{"compound": "Cr2Ta2C3", "space_group": "C2/m", "method": "DFT (PBEsol)", "lowest optical phonon at the zone centre (negative if imaginary) [cm⁻¹]": 134.0}
{"compound": "CaRuO4", "space_group": "I41/a", "system": "(001) biaxial strain, ε∥ = +1%, ε⊥ = 0", "method": "HSE06 hybrid DFT", "lowest optical phonon at the zone centre (negative if imaginary) [cm⁻¹]": 95.38}
{"compound": "Ni2AlSi2", "space_group": "P-3m1", "method": "HSE06 hybrid DFT", "lowest optical phonon at the zone centre (negative if imaginary) [cm⁻¹]": 98.24}
{"compound": "AgP2", "space_group": "P21/c", "system": "-1% biaxial strain in the (100) plane", "method": "r2SCAN meta-GGA", "lowest optical phonon at the zone centre (negative if imaginary) [cm⁻¹]": 53.07, "mean lattice thermal conductivity at 300 K [W/(m K)]": 1.293, "mean lattice thermal conductivity at 300 K with a single isotope of each element [W/(m K)]": 1.294, "experiment": "unstrained AgP2 (P21/c): thermal conductivity 1.2 W/(m K) (polycrystal, 295 K, less the electrons' part, lattice part of the measured thermal conductivity)"}
{"compound": "RaInO6I", "space_group": "P312", "method": "B3LYP", "lowest optical phonon at the zone centre (negative if imaginary) [cm⁻¹]": 75.15}
{"compound": "Fe3In", "space_group": "Pm-3m", "method": "r2SCAN meta-GGA", "lowest optical phonon at the zone centre (negative if imaginary) [cm⁻¹]": 153.1}
{"compound": "InSiTe3", "space_group": "P-31m", "system": "-2.4% uniaxial strain along [1-100]", "method": "vdW-DF2", "lowest optical phonon at the zone centre (negative if imaginary) [cm⁻¹]": 31.11}
{"compound": "Sc2Se3", "space_group": "Immm", "system": "uniaxially strained by +1% along [010]", "method": "PET-OMat-S (machine-learned potential)", "lowest optical phonon at the zone centre (negative if imaginary) [cm⁻¹]": 58.59}
{"compound": "ordered Mg0.25Cd0.5Hg0.25Te", "space_group": "P-42m", "system": "at 3 gigapascals", "method": "HSE06 hybrid DFT", "lowest optical phonon at the zone centre (negative if imaginary) [cm⁻¹]": 19.63}
{"compound": "Sn3Ge3Se2Te4", "space_group": "Cm", "system": "at 6 gigapascals", "method": "r2SCAN+rVV10", "lowest optical phonon at the zone centre (negative if imaginary) [cm⁻¹]": 50.65}
{"compound": "gamma-CsSnBr3", "method": "DFT (PBEsol)", "lowest optical phonon at the zone centre (negative if imaginary) [cm⁻¹]": 21.65}
{"compound": "ordered Ba0.5Ca0.5Se", "space_group": "P63/mmc", "system": "in the BaCaS2 lattice", "method": "DFT-LDA", "lowest optical phonon at the zone centre (negative if imaginary) [cm⁻¹]": 70.90}